Simulation summary

[hybrid DFT (HSE06)] Na6PbO5 (space group I4mm): computed minimum direct band gap = 2.74 eV, computed band gap with SOC = 2.62 eV, computed smallest same-k valence-to-conduction gap with SOC = 2.77 eV
[hybrid DFT (HSE06)] Mn2Cm2O7 (space group Fd-3m, #227): computed minimum direct band gap = 0.82 eV
[r2SCAN+U] Cr3Fe2O12 (space group R-3, #148): computed minimum direct band gap = 2.26 eV
[hybrid DFT (HSE06)] Ga2InAgBr8 (space group P-3, #147): computed minimum direct band gap = 3.87 eV, computed band gap with SOC = 3.77 eV
[hybrid DFT (HSE06)] Al3MnSi2As3Se (space group R3m, #160): computed minimum direct band gap = 1.58 eV, mass density = 3.60 g cm⁻³, signed distance to the hull of all other phases (positive above) = 75 meV/atom
[hybrid DFT (HSE06)] VKCl6 (space group I-4, #82): computed minimum direct band gap = 1.93 eV
[hybrid DFT (HSE06)] AlGeSe (space group R-3m): computed minimum direct band gap = 1.34 eV, computed band gap with SOC = 1.23 eV
[hybrid DFT (HSE06)] CaSb4O9 (space group P2/c): computed minimum direct band gap = 3.58 eV, mass density = 5.77 g cm⁻³, signed distance to the hull of all other phases (positive above) = 141 meV/atom
[hybrid DFT (HSE06)] CsAlSb4 (space group Pnma): computed minimum direct band gap = 0.90 eV
[hybrid DFT (HSE06)] Rb2AgLuF6 (space group I4/m): computed minimum direct band gap = 5.19 eV, computed band gap with SOC = 4.86 eV
[hybrid DFT (HSE06)] YbYAgS3 (space group C2/m): computed minimum direct band gap = 0.84 eV, computed band gap with SOC = 0.36 eV, computed smallest same-k valence-to-conduction gap with SOC = 0.36 eV
[HSE06+D3] rock-salt TbN (remark: 4f levels left out): computed minimum direct band gap = 1.04 eV
[r2SCAN+rVV10] Ta3TeIBr6 (space group P3m1, #156): computed minimum direct band gap = 0.90 eV, computed band gap with SOC = 0.91 eV
[hybrid DFT (HSE06)] Y3ScC2S2 (space group P3m1): computed minimum direct band gap = 1.03 eV, computed band gap with SOC = 0.61 eV
[hybrid DFT (HSE06)] HgCs2IBr3 (space group P21/m, #11): computed minimum direct band gap = 3.35 eV, computed band gap with SOC = 3.13 eV, computed smallest same-k valence-to-conduction gap with SOC = 3.13 eV
[r2SCAN+U] orthorhombic CrNdO3 (remark: 4f levels left out): computed minimum direct band gap = 3.00 eV; vs observed: optical gap 3.1 eV (at room temperature, from a Tauc plot of absorption, on a polycrystal)